compound & symmetry & system & functional & remark & result & experiment \\
\hline
TiPtCu & I4mm & - & DFT-r2SCAN & - & width of hyperbolic range 0.00 eV; mean interband ε2 from 800 to 2500 nm 16 & - \\
NH4Te2·NH3 & P1 & - & r2SCAN+rVV10 & - & states at the Fermi level per eV per atom of its element (N 2p) 0.007; states at the Fermi level per eV per atom of its element (H 1s) 0.002; states at the Fermi level per eV per atom of its element (Te 5s) 0.017; states at the Fermi level per eV per atom of its element (Te 5p) 0.58 & - \\
LaRh2Si2C & I4/mmm & on the lattice of LaRh2Si2N & DFT-HSE06 & - & lowest optical phonon at the zone centre (negative if imaginary) 105.3 cm⁻¹ & - \\
HfRh2 & Pnma & - & DFT-r2SCAN & - & plasma frequency 2.41 eV; rms Fermi velocity 2.43 ×10⁵ m/s; resistivity times mean free path 23.4 ×10⁻¹⁶ Ω m²; lowest plasma frequency 2.12 eV; highest plasma frequency 2.76 eV; resistivity times mean free path along best axis 19.5 ×10⁻¹⁶ Ω m² & - \\
Ba2SrCu3O6 & P4/mmm & - & r2SCAN+U & - & quadrupole coupling size (Sr) 53.5 MHz; highest NQR line (Sr) 8.92 MHz & - \\
amorphous Si36.36N18.18O45.45 (at.%) & - & cobalt interstitial (Co(i)), site average, EF = Ev, relative to fcc Co metal & DFT-r2SCAN & the same calculation in HSE06 failed its lab check in oxides; a learned potential made the glass & formation energy (charge +2) 0.51 eV; formation energy (charge +1) 0.72 eV; formation energy (charge 0) 2.82 eV & - \\
La2PtAl6Ge4 & R-3m & - & DFT-r2SCAN & - & states at Fermi level with spin-orbit coupling 0.23 per eV per atom & - \\
RbPbTmBr6 & P312 & - & r2SCAN+rVV10 & - & electron mass (in the ab plane) 1.8 m_e; electron mass (along c) 2.7 m_e & - \\
Pt2PdGe & Fmmm & - & DFT-r2SCAN & - & field gradient Vzz (Pd) -7.43 ×10²¹ V/m²; field gradient's asymmetry (Pd) 0.87; quadrupole coupling size (Pd) 119 MHz; highest NQR line (Pd) 32.1 MHz; field gradient Vzz (Ge) -6.23 ×10²¹ V/m²; field gradient's asymmetry (Ge) 0.20 & - \\
antiperovskite Fe3SnC & - & - & DFT-r2SCAN & - & field gradient Vzz (Fe) -7.19 ×10²¹ V/m²; field gradient's asymmetry (Fe) 0.34; field gradient Vzz (Sn) 3.40 ×10²¹ V/m²; field gradient's asymmetry (Sn) 0.00; field gradient Vzz (C) 0.21 ×10²¹ V/m²; field gradient's asymmetry (C) 0.00 & - \\
PdTeS & C2/m & - & DFT-r2SCAN & - & elastic constant (C11) 52.9 GPa; elastic constant (C12) 42.8 GPa; elastic constant (C13) 30.0 GPa; elastic constant (C22) 119 GPa; elastic constant (C23) 28.1 GPa; elastic constant (C33) 123 GPa & - \\
Mo2Co5Ru & Amm2 & - & DFT-PBEsol & - & density of states within about 0.2 eV of the Fermi level 0.916 states/eV per atom & - \\
Nd3GaO6 & Cmc2_1 & - & r2SCAN shifted to the HSE06 gap & 4f levels left out & onset of direct absorption at 1 per μm 5.53 eV; calculated onset above band gap 0.24 eV; onset of direct absorption at 10 per μm 6.02 eV; direct absorption at 589 nm 0.00 per μm; efficiency of an ideal solar cell 0.5 μm thick by direct absorption 0.0 % & - \\
Sc4GaC2Bi & P-6m2 & - & MS-B86bl & - & density of states within about 0.4 eV of the Fermi level 0.339 states/eV per atom & - \\
V2Te3 & P21/m & - & DFT-r2SCAN & - & states at the Fermi level 0.16 per eV per atom & - \\
La2PtAl3 & R-3m & - & HSEsol & - & lowest optical phonon at the zone centre (negative if imaginary) 84.19 cm⁻¹ & - \\
Mn2PaNbO8 & P1 & - & r2SCAN+U & - & energy above hull 70 meV/atom; density 6.98 g/cm³; formation energy with spin-orbit coupling -2.816 eV/atom & - \\
YCoGe2 & Cmcm & - & DFT-r2SCAN & - & density 6.95 g/cm³; energy above competing phases 7 meV/atom; cohesive energy 4.76 eV/atom; states at Fermi level 0.43 per eV per atom & - \\
Mg4PdGa & C2/c & - & DFT-r2SCAN & - & field gradient Vzz (Pd) -14.2 ×10²¹ V/m²; field gradient's asymmetry (Pd) 0.22; quadrupole coupling size (Pd) 227 MHz; highest NQR line (Pd) 67.5 MHz; field gradient Vzz (Ga) 6.08 ×10²¹ V/m²; field gradient's asymmetry (Ga) 0.16 & - \\
Sr2Ag2SeSF2 & P4mm & - & DFT-r2SCAN & - & mean Bader basin volume (Ag) 18.9 Å³; mean Bader basin volume (Sr) 17.3 Å³; mean Bader basin volume (Se) 29.5 Å³; mean Bader basin volume (S) 26.2 Å³; mean Bader basin volume (F) 14.0 Å³ & - \\
Ba2MgZn3Sn4 & P-4m2 & - & DFT-r2SCAN & metallic, and in good metals electrons carry most of the heat & bulk over shear modulus 1.58; longitudinal sound speed 3.82 km/s; transverse sound speed 2.24 km/s; mean sound speed 2.49 km/s; Debye temperature 248 K; minimum lattice thermal conductivity 0.52 W/(m K) & - \\
Nb2O2F3 & C2/c & - & GW (G₀W₀@r2SCAN) & - & quasiparticle weight at valence top 0.71; quasiparticle weight at conduction bottom 0.72 & - \\
MgHgSe2 & P3m1 & - & r2SCAN+rVV10 shifted to the HSE06 gap & - & refractive index at 589 nm (across c) 2.97; refractive index at 589 nm (along c) 3.49 & - \\
Li7NpS6 & R3 & - & DFT-HSE06 & - & calculated band gap 1.97 eV & - \\
Sc3Pd2Pt & P-3m1 & - & DFT-r2SCAN & - & width of hyperbolic range 0.00 eV; mean interband ε2 from 800 to 2500 nm 15 & - \\
PbBiSbO6 & P-31c & - & DFT-r2SCAN & - & electron mass (in the ab plane) 0.47 m_e; electron mass (along c) 0.58 m_e & - \\
Cs3CaCd2Br9 & P-3m1 & - & r2SCAN+rVV10 & - & calculated band gap 2.64 eV & - \\
monoclinic MgWO4 & - & (001) biaxial strain, ε = +2% & DFT-HSE06 & - & volume 11.2 Å³/atom & unstrained MgWO4 (P2/c): volume = 10.98 Å³/atom (diffraction) \\
α-Ti & - & - & DFT-r2SCAN & - & electron phonon coupling lambda 0.56; three lowest branches share of lambda 68 %; superconducting temperature 2.1 K; superconducting temperature anisotropic 2.4 K; superconducting temperature by McMillan's formula 2.4 K; superconducting temperature by Allen and Dynes formula 2.5 K & electron–phonon coupling constant = 0.38 (empirical, from tunnelling, Tc and specific heat), superconducting temperature = 0.39 K (bulk) \\
Zr6Sn2P & P-62m & - & DFT-r2SCAN & - & states at the Fermi level 0.32 per eV per atom & - \\
MoSSe/SnS2 van der Waals heterostructure & - & - & r2SCAN+rVV10 with HSE06 band edges & this method failed a lab check: barrier for holes & hole barrier from the lower sheet into the upper -1.762 eV & - \\
C10H10Br6IN2P & C2/m & - & SevenNet-0+D3(BJ) (machine-learned potential) & doubtful: it relaxed to a cell whose proportions differ from the given one's by over 8% & energy of formation -0.21 eV/atom & - \\